First-principles data

We ran PBEsol on TiAl7 (space group P2/m) and found that its calculated band gap is 0.00 eV.
We ran DD-RSH-CAM on MgZn3SSe3 (space group Pmm2) and found that its calculated band gap is 3.40 eV.
We ran r2SCAN+D3(BJ)-ATM on SrNa₂O₂ (space group P3̄m1) and found that its calculated band gap is 3.47 eV.
We ran vdW-DF2 on TiSe3 (space group Cmcm) (+2.4% biaxial strain in the (010) plane, other dimensions held) (remark: doubtful: the gap is so narrow that the bands may be crossed or inverted) and found that its calculated band gap is 0.13 eV.
When CuLaGe₃ (space group I4mm) is calculated with HSE06, the calculated band gap is 0.00 eV.
We ran HSE06 on IrPtNiO₆ (space group P3̄1c) and found that its calculated band gap is 0.44 eV.
When HfCuGa (space group P63/mmc) is calculated with r²SCAN, the calculated band gap is 0.00 eV.
We ran r²SCAN on GaRhSc (space group P6̄m2) and found that its calculated band gap is 0.00 eV.
We ran HSE06 on AuRuBaP (space group P4/nmm) and found that its calculated band gap is 0.00 eV.
When SnTl₂TeSe₅ (space group Cmc2₁) is calculated with r2SCAN+rVV10, the calculated band gap is 0.20 eV.
We ran HSE06 on the (111) surface of Y6Al2O (space group Fm-3m) (16.4 Å film) and found that its calculated band gap is 0.00 eV.
When IrUCsS₃ (space group Cmcm) is calculated with r2SCAN+rVV10, the calculated band gap is 0.00 eV.
We ran mBEEF on ZnTa₂O₆ (zinc tantalate) (space group C2) (+2.4% biaxial strain in the (001) plane, other dimensions held) and found that its calculated band gap is 4.08 eV. Experimentally, unstrained ZnTa2O6 (Pbcn) has a band gap of 4.36 eV.
When Bi₂CaS₃O (space group Cm) is calculated with PBEsol, the calculated band gap is 1.10 eV.
We ran MS2 on GaLaB₂O₆ (space group R3̄) and found that its calculated band gap is 4.95 eV.
When AlIn₃P₄ (space group R3̄m) is calculated with OFR2, the calculated band gap is 0.00 eV. Measurements on AlIn3P4 (alloy, P63mc) find a band gap of 2.05 eV (nanostructure, 300 K, cathodoluminescence).